According to r²SCAN+SOC, Al1 Ir1 Rh1 Zn1 (space group P-43m, No. 215) (remark: doubtful: it includes the strain energy of another functional's geometry) has a formation enthalpy of -0.75 eV/atom.
According to r2SCAN meta-GGA, Ir1 La3 Sn2 (space group Pnma, No. 62) has a formation enthalpy of -0.91 eV/atom.
According to r2SCAN meta-GGA, As3 Ca1 Ge1 Rh6 (space group P-6m2, No. 187) has a formation enthalpy of -0.73 eV/atom.
According to r2SCAN meta-GGA, Ga4 Mg1 Pt2 Sr1 (space group Amm2, No. 38) has a formation enthalpy of -0.67 eV/atom.
At the r2SCAN meta-GGA level, Ta4ZnB (space group P4/mcc) shows a formation enthalpy of -0.35 eV/atom.
According to rev-vdW-DF2, C2 Si2 Ta3 Ti1 (space group P3m1, No. 156) (remark: doubtful: it includes the strain energy of another functional's geometry) has a formation enthalpy of -0.68 eV/atom.
At the r2SCAN meta-GGA level, Ba4 Ca3 (space group I4/mmm, No. 139) shows a formation enthalpy of 0.01 eV/atom.
According to r2SCAN meta-GGA, Cu2CoSnSe4 (space group I-42m) (remark: doubtful: it includes the strain energy of another functional's geometry) has a formation enthalpy of -0.33 eV/atom.
According to r2SCAN meta-GGA, Ga1 Si1 Y1 (space group Imma, No. 74) has a formation enthalpy of -0.73 eV/atom.
According to LAK, C2 Mo1 Si1 (space group Pmn2_1, No. 31) (remark: doubtful: it includes the strain energy of another functional's geometry) has a formation enthalpy of 0.32 eV/atom.
At the DFT (PBEsol) level, Cu1 Hf4 Li1 (space group Cmmm, No. 65) shows a formation enthalpy of -0.01 eV/atom.
According to r2SCAN meta-GGA, zirconium monoarsenide (space group R3m, No. 160) has a formation enthalpy of -1.30 eV/atom.
According to r²SCAN+rVV10, RbYSnS3 (space group Pnma) has a formation enthalpy of -1.59 eV/atom.
According to SevenNet-0 (machine-learned potential), Ba2 O3 Sr1 (space group Immm, No. 71) has a formation enthalpy of -2.61 eV/atom.
According to r2SCAN meta-GGA, Fe1 Sc3 Si3 (space group Pnma, No. 62) has a formation enthalpy of -0.75 eV/atom.
At the r2SCAN meta-GGA level, gold monoselenide (space group C2/m, No. 12) shows a formation enthalpy of -0.13 eV/atom. Experiment gives AuSe (C2/m) a formation enthalpy of -8.361 kJ/mol (powder, 298.15 K, EMF of solid-state galvanic cells).